Simulation summary

formula; space group; case; functional; remark; static dielectric constant ε0; measured
monoclinic NpNa5O6; C2/m; +0.75% (100) biaxial strain; DFT (PBEsol); -; 13.0; -
ilmenite-type MgGeO3; R-3; -; DFT (PBEsol); -; 10.9; MgGeO3 (Pbca): static permittivity = 6.8 (polycrystal, microwave dielectric measurement)
Au4SiO8; P-4m2; -; r2SCANh; -; 7.4; -
trigonal lutetium oxyselenide (Lu2O2Se); P-3m1; -; DFT (r2SCAN); -; 13.6; -
Na2Zn2Si2O7; Ama2; -; DFT (r2SCAN); -; 6.9; -
α-lithium nitride; -; -1% (0001) biaxial strain; DFT (PBEsol); -; 10.8; unstrained Li3N (P6/mmm): static permittivity = 10.5 (in the basal plane, infrared reflectivity)
rhombohedral zinc orthotellurate (Zn3TeO6); R3; -; DFT (r2SCAN); -; 15.7; -
alpha-magnesium silver antimonide; -; -; DFT (r2SCAN); -; 31.7; -
B2CO; I-42d; at 10 GPa; DFT (r2SCAN); -; 11.5; -
rhombohedral cadmium cyanamide (CdCN2); R-3m; ε = +1.5% along [11-20], all other strain components zero; DFT (r2SCAN); -; 11.6; -
monoclinic magnesium pyrovanadate (Mg2V2O7); C2/m; -; DFT (r2SCAN); doubtful: two programs disagree under PBEsol; 40.5; Mg2V2O7 (P-1): static permittivity = 10.5 (polycrystal, microwave dielectric measurement)
YCrO4F; C2/m; -; DFT (r2SCAN); -; 8.4; -